Measured properties

As measured, TbNi2B2C (I4/mmm, Z = 2, 295 K, neutron diffraction) is found to have a cell volume V of 131.8 Å³.
UGePt (Imm2, 12 atoms per cell, diffraction) was studied experimentally, and its cell volume V equals 232.3 Å³.
LiIn (NaTl type, Fd-3m, 16 atoms per cell, measured at 300 K, corrected to 10 K for thermal expansion) was studied experimentally, and its cell volume V equals 307.5 Å³.
As measured, YbZn2P2 (P-3m1, 5 atoms per cell, diffraction) is found to have a cell volume V of 95.09 Å³.
As measured, BaNd2ZnO5 (tetragonal, I4/mcm, Z = 4, x-ray powder Rietveld refinement) is found to have a cell volume V of 527.6 Å³.
As measured, TbSe (NaCl type, Fm-3m, Z = 4, 298 K) is found to have a cell volume V of 189.5 Å³.
YbTi2Al20 (Fd-3m, 184 atoms per cell, 298 K, diffraction) was studied experimentally, and its cell volume V equals 3169 Å³.
VOPO4 (P42/mbc, 56 atoms per cell, powder X-ray diffraction) was studied experimentally, and its cell volume V equals 705.8 Å³.
CePt3B (tetragonal, P4mm, 5 atoms per cell, 298 K, X-ray powder diffraction) was studied experimentally, and its cell volume V equals 81.3 Å³.
BaGa2B2O7 (Cmcm, 48 atoms per cell, diffraction) was studied experimentally, and its cell volume V equals 593.5 Å³.
Ba2GdC2O6F3 (Pbcn, Z = 4, diffraction) was studied experimentally, and its cell volume V equals 787.6 Å³.
CuPd (CsCl type, Pm-3m, Z = 1) was studied experimentally, and its cell volume V equals 26.84 Å³.
As measured, CaCl2 (Pbcn, Z = 4, cell quoted from ICSD 56769) is found to have a cell volume V of 330.6 Å³.
Tl5Te3 (I4/mcm, Z = 4, diffraction) was studied experimentally, and its cell volume V equals 1006 Å³.
NdBi (Fm-3m, Z = 4, diffraction) was studied experimentally, and its cell volume V equals 265.1 Å³.
PbI2 (hexagonal, P-3m1, 3 atoms per cell, powder, 298 K, X-ray diffraction) was studied experimentally, and its cell volume V equals 125.5 Å³.